Crystal & Symmetry & System & Theory & Calculated band-gap energy [eV] & experimental value \\
\hline
In2P4SnZn & I-42m & - & DFT-HSE06 & 1.46 & - \\
Hf2PtSe6 & R-3 & - & DD-r2SCANH & 1.38 & - \\
CaNiGe & P4/nmm & - & DFT-HSE06 & 0.00 & - \\
NaLiMgO2 & P3m1 & - & DFT-HSE06 & 4.64 & - \\
MgxZn1−xV2O6 (x = 0.714) & C2/m & statistically disordered mixed crystal & DFT-HSE06 & 4.04 & - \\
erlichmanite (osmium disulfide) & - & at the r²SCAN equilibrium geometry & HISS & 1.13 & optical gap = 2.0 eV (298 K) \\
BiO4Y & I41/amd & - & r2SCAN+D3(BJ)-ATM & 1.47 & - \\
Co2MnPb3 & Cmmm & - & PBEsol+DMFT & 0.00 & - \\
Ga4La2O9 & Pbam & - & DFT-HSE06 & 4.51 & - \\
Cd3Te4Zn & I-42m & - & QSGW & 2.23 & - \\
B1 lithium chloride & - & - & an optimally tuned hybrid & 9.88 & band gap = 9.4 eV \\
AgSe5Sn4 & I4/m & - & DFT-r2SCAN & 0.00 & - \\
O9Ta2Zn4 & P-3c1 & - & DFT-HSE06 & 4.81 & - \\
BiIn2LaO6 & Pmn21 & -1% (010) biaxial strain & DFT-r2SCAN & 3.37 & - \\
Cs3Rb2Br5 & C2/m & - & DFT-HSE06 & 5.53 & - \\
TlAg2TcBr8 & P-1 & - & DFT-HSE06 & 0.39 & - \\